formula & space group & system & theory & result & lab value \\
\hline
3R-WS₂ & - & uniaxial [112̄0] strain of +0.5% & PET-OMat-S+D3(BJ) (machine-learned potential) & direction-averaged lattice contribution to the thermal conductivity at 300 K 123.3 W/mK; κ_lat ⊥ c at 300 K 183.6 W/mK; κL along the c axis at 300 K 2.607 W/mK; mean κ_lat of the monoisotopic crystal at T = 300 K 165.8 W/mK & unstrained WS2 (P63/mmc): thermal conductivity = 53 W/(m K) (bilayer), thermal conductivity = 124 W/(m K) (in the basal plane, 295 K), thermal conductivity = 2.9 W/(m K) (along c, 295 K, frequency-domain thermoreflectance) \\
MgScVS₄ & Imma & - & DFT (r2SCAN) & me* along c 0.95 m₀; effective electron mass in the a direction 1.2 m₀; conduction-band effective mass along b 1.5 m₀ & - \\